crystal, space group, theory, result, measured
CaMnIn4S8, "R3m, no. 160", DFT-r2SCAN, convex hull distance ΔE_hull 65 meV/atom; E_coh 3.76 eV per atom; DOS at the Fermi level 0.007 per eV per atom; bare Sommerfeld coefficient 0.25 mJ/(mol K²); ρ_calc 4.08 g/cc, -
La2Ni2In, Pbam, "PBEsol+DMFT at 600 K with a fixed double counting, paramagnetic", theoretical paramagnetic-phase band gap from dynamical mean-field theory 0.0 eV; mass enhancement m*/m from DFT+DMFT 1.15; γ_DMFT per f.u. 8.7 mJ/(mol K²); largest equal-time local moment along one axis in DMFT 1.00 μB; maximum single-axis long-lived local moment of the paramagnetic phase from DMFT 0.07 μB, "La2Ni2In (P4/mbm): band gap = 0 eV (a metal, no gap), Sommerfeld coefficient = 13 mJ/(mol K²) (from 1 to 4 K, from the heat capacity, on single crystals)"